Q: What does DFT (PBEsol) give for face-centered cubic Ag?
A: The mean linear thermal expansion coefficient at 300 K is 16.49 10⁻⁶/K, the mean Grüneisen parameter at 300 K is 2.444, the heat capacity at constant pressure at 300 K is 25.30 J/(mol K) and the entropy at 298.15 K is 41.16 J/(mol K).
When it is measured, the linear thermal expansion coefficient is 19 10⁻⁶/K (>99% pure), the Grüneisen parameter is 2.47 (at normal volume (V/V0 = 1)), the heat capacity is 25.3 J/(mol K) (fcc, 293 K) and the standard entropy is 42.6 J/(mol K) (fcc, 298 K).

Q: What does DFT (PBEsol) give for D022 NbAl3 (space group I4/mmm)?
A: The mean linear thermal expansion coefficient at 300 K is 8.697 10⁻⁶/K, the mean Grüneisen parameter at 300 K is 1.505, the heat capacity at constant pressure at 300 K is 88.44 J/(mol K) and the entropy at 298.15 K is 88.84 J/(mol K).

Task: estimate the DFT (PBEsol) result for rock-salt ZrC (space group Fm-3m).
Answer: mean linear thermal expansion coefficient at 300 K 5.454 10⁻⁶/K, mean Grüneisen parameter at 300 K 1.581, heat capacity at constant pressure at 300 K 37.90 J/(mol K) and entropy at 298.15 K 32.68 J/(mol K)
When it is measured, the linear thermal expansion coefficient is 6.73 10⁻⁶/K (293 to 1373 K), the heat capacity is 37.9 J/(mol K) (298 K) and the standard entropy is 33.3 J/(mol K) (cubic, 298 K).

Task: estimate the DFT (PBE) result for CsCl-type LiPb.
Answer: mean linear thermal expansion coefficient at 300 K 29.17 10⁻⁶/K, mean Grüneisen parameter at 300 K 1.614, heat capacity at constant pressure at 300 K 49.72 J/(mol K) and entropy at 298.15 K 85.52 J/(mol K)

Task: estimate the PET-OMAD-S (machine-learned potential) result for tetragonal NaZnAs (space group P4/nmm).
Answer: mean linear thermal expansion coefficient at 300 K 25.45 10⁻⁶/K, mean Grüneisen parameter at 300 K 1.500, heat capacity at constant pressure at 300 K 74.37 J/(mol K) and entropy at 298.15 K 111.84 J/(mol K)

Task: estimate the DFT (PBE) result for B2 CsBr (pressurized to 4 GPa).
Answer: mean linear thermal expansion coefficient at 300 K 22.42 10⁻⁶/K, mean Grüneisen parameter at 300 K 1.731, heat capacity at constant pressure at 300 K 50.98 J/(mol K) and entropy at 298.15 K 102.08 J/(mol K)
Measurements on CsBr (Pm-3m) at ambient pressure find a Grüneisen parameter of 2 (283 K), a heat capacity of 52.9 J/(mol K) (298 K) and a standard entropy of 113 J/(mol K) (298 K). Measurements on CsBr (cubic, Pm-3m) at ambient pressure find a linear thermal expansion coefficient of 47 10⁻⁶/K (273 K).

Q: What does DFT (PBEsol) give for B2 IrAl?
A: The mean linear thermal expansion coefficient at 300 K is 7.734 10⁻⁶/K, the mean Grüneisen parameter at 300 K is 2.062, the heat capacity at constant pressure at 300 K is 45.44 J/(mol K) and the entropy at 298.15 K is 54.24 J/(mol K).

Task: estimate the DFT (PBE) result for antifluorite Li2Te (space group Fm-3m).
Answer: mean linear thermal expansion coefficient at 300 K 25.56 10⁻⁶/K, mean Grüneisen parameter at 300 K 1.228, heat capacity at constant pressure at 300 K 69.72 J/(mol K) and entropy at 298.15 K 91.32 J/(mol K)

Task: estimate the DFT (PBEsol) result for AlB2-type ScB$_2$ (space group P6/mmm).
Answer: mean linear thermal expansion coefficient at 300 K 5.657 10⁻⁶/K, mean Grüneisen parameter at 300 K 1.242, heat capacity at constant pressure at 300 K 48.81 J/(mol K) and entropy at 298.15 K 33.12 J/(mol K)
As measured, it has a linear thermal expansion coefficient of 7.1 10⁻⁶/K (293 to 873 K, average over directions).

Q: What does PET-OMAD-S (machine-learned potential) give for 3C-SiC?
A: The mean linear thermal expansion coefficient at 300 K is 2.400 10⁻⁶/K, the mean Grüneisen parameter at 300 K is 0.697, the heat capacity at constant pressure at 300 K is 27.46 J/(mol K) and the entropy at 298.15 K is 17.322 J/(mol K).
Experimentally, it has a linear thermal expansion coefficient of 4.2 10⁻⁶/K (3C), a heat capacity of 26.9 J/(mol K) (cubic, 298 K) and a standard entropy of 16.6 J/(mol K) (cubic, 298 K). Experimentally, SiC (phase not stated) has a Grüneisen parameter of 0.76 (high-temperature value, thermal expansion).

Q: What does DFT (PBEsol) give for monoclinic Tl$_2$Bi$_2$TeSe$_3$ (space group Cm)?
A: The mean linear thermal expansion coefficient at 300 K is 20.02 10⁻⁶/K, the mean Grüneisen parameter at 300 K is 1.722, the heat capacity at constant pressure at 300 K is 202.72 J/(mol K) and the entropy at 298.15 K is 416.00 J/(mol K).

Task: estimate the DFT (PBEsol) result for monteponite (CdO).
Answer: mean linear thermal expansion coefficient at 300 K 12.81 10⁻⁶/K, mean Grüneisen parameter at 300 K 1.972, heat capacity at constant pressure at 300 K 45.74 J/(mol K) and entropy at 298.15 K 57.02 J/(mol K)
In experiments on CdO (Fm-3m), the linear thermal expansion coefficient is 14 10⁻⁶/K (NaCl type, 300 to 770 K, dilatometer), the heat capacity is 43.43 J/(mol K) (B1, 298 K) and the standard entropy is 54.8 J/(mol K) (298.15 K, evaluated compilation).

Q: What does DFT (PBEsol) give for Ge-I?
A: The mean linear thermal expansion coefficient at 300 K is 6.206 10⁻⁶/K, the mean Grüneisen parameter at 300 K is 0.750, the heat capacity at constant pressure at 300 K is 23.24 J/(mol K) and the entropy at 298.15 K is 32.38 J/(mol K).
Experiment gives it a linear thermal expansion coefficient of 6.1 10⁻⁶/K (273 to 373 K), a Grüneisen parameter of 0.72 (at normal volume (V/V0 = 1)), a heat capacity of 23.4 J/(mol K) (293 K, listed as c_v) and a standard entropy of 31.1 J/(mol K) (298.15 K, evaluated compilation).

Q: What does DFT (PBEsol) give for β-NiAl?
A: The mean linear thermal expansion coefficient at 300 K is 11.81 10⁻⁶/K, the mean Grüneisen parameter at 300 K is 1.928, the heat capacity at constant pressure at 300 K is 45.92 J/(mol K) and the entropy at 298.15 K is 51.50 J/(mol K).
Measurements on it find a linear thermal expansion coefficient of 15.3 10⁻⁶/K (mean up to 1000 C), a heat capacity of 45.9 J/(mol K) (300 K) and a standard entropy of 12.93 cal/(mol K) (CsCl type, 298 K).

Q: What does DFT (PBEsol) give for cubic Al$_3$In (space group Pm-3m)?
A: The mean linear thermal expansion coefficient at 300 K is 26.68 10⁻⁶/K, the mean Grüneisen parameter at 300 K is 2.436, the heat capacity at constant pressure at 300 K is 101.92 J/(mol K) and the entropy at 298.15 K is 149.04 J/(mol K).

Q: What does PET-OMAD-S (machine-learned potential) give for zinc-blende BeSe?
A: The mean linear thermal expansion coefficient at 300 K is 7.134 10⁻⁶/K, the mean Grüneisen parameter at 300 K is 0.837, the heat capacity at constant pressure at 300 K is 39.68 J/(mol K) and the entropy at 298.15 K is 43.68 J/(mol K).